First-principles data

crystal & space group & functional & result & expt. \\
\hline
intermetallic LaY$_2$Mg & P4/mmm, no. 123 & r²SCAN & max. atomic-sphere spin moment m$_s$ 0.34 μ_B & - \\
Ga$_2$Ir$_2$FeTi$_2$Mg & P$\bar{4}$m2, no. 115 & r²SCAN & max. atomic-sphere spin moment m$_s$ 2.53 μ_B & - \\
Bi2CmTiNbO9 & P21 & r²SCAN & max. atomic-sphere spin moment m$_s$ 6.39 μ_B; average spin splitting within 1 eV below the valence band maximum 0.017 eV; mean spin splitting ⟨ΔE$_s$⟩ of the empty bands (lowest 1 eV) 0.010 eV; energy of the lowest competing magnetic order relative to the lowest altermagnetic order 0.0 meV per magnetic atom & - \\
intermetallic Ti$_6$MoAl & R$\bar{3}$m, no. 166 & r²SCAN & max. atomic-sphere spin moment m$_s$ 1.22 μ_B & - \\
Tl$_2$Mn$_2$VSe$_4$ (thallium manganese vanadium selenide) & C2/m, no. 12 & r²SCAN & max. atomic-sphere spin moment m$_s$ 4.01 μ_B & - \\
Ni$_2$MnTi$_3$P$_6$O$_{24}$ & R3, no. 146 & r2SCAN+U & max. atomic-sphere spin moment m$_s$ 4.12 μ_B & - \\
intermetallic NiPtAu$_2$ & P4mm, no. 99 & r²SCAN & max. atomic-sphere spin moment m$_s$ 0.95 μ_B & - \\
NbFeIrZn & F-43m & r²SCAN & max. atomic-sphere spin moment m$_s$ 2.60 μ_B & - \\
V2CoRh & P4/mmm & r²SCAN & max. atomic-sphere spin moment m$_s$ 1.40 μ_B & - \\
Cr$_3$Ba$_2$As$_2$O$_2$ & I4/mmm, no. 139 & r²SCAN & max. atomic-sphere spin moment m$_s$ 3.13 μ_B & ordered moment = 2.298 μB (for Cr, neutron powder diffraction) \\
intermetallic La$_{12}$Fe$_6$Sn & Im$\bar{3}$, no. 204 & r²SCAN & max. atomic-sphere spin moment m$_s$ 2.34 μ_B & - \\
Mn$_7$C$_3$ (manganese carbide) & Pnma, no. 62 & r²SCAN & max. atomic-sphere spin moment m$_s$ 3.10 μ_B; energy of the lowest competing magnetic order relative to the lowest altermagnetic order -87 meV per magnetic atom & - \\
intermetallic Mn$_2$Pd$_4$Au$_3$ & C2/m, no. 12 & r²SCAN & max. atomic-sphere spin moment m$_s$ 4.24 μ_B & - \\
PuCe$_2$O$_4$Se & P4/mmm, no. 123 & r2SCAN+U & max. atomic-sphere spin moment m$_s$ 3.84 μ_B & - \\
intermetallic CrMn$_2$Pd$_9$ & P4/mmm, no. 123 & r²SCAN & max. atomic-sphere spin moment m$_s$ 4.23 μ_B & - \\
WCo2Rh & Ama2 & r²SCAN & max. atomic-sphere spin moment m$_s$ 1.41 μ_B; energy of the lowest competing magnetic order relative to the lowest altermagnetic order -60 meV per magnetic atom & - \\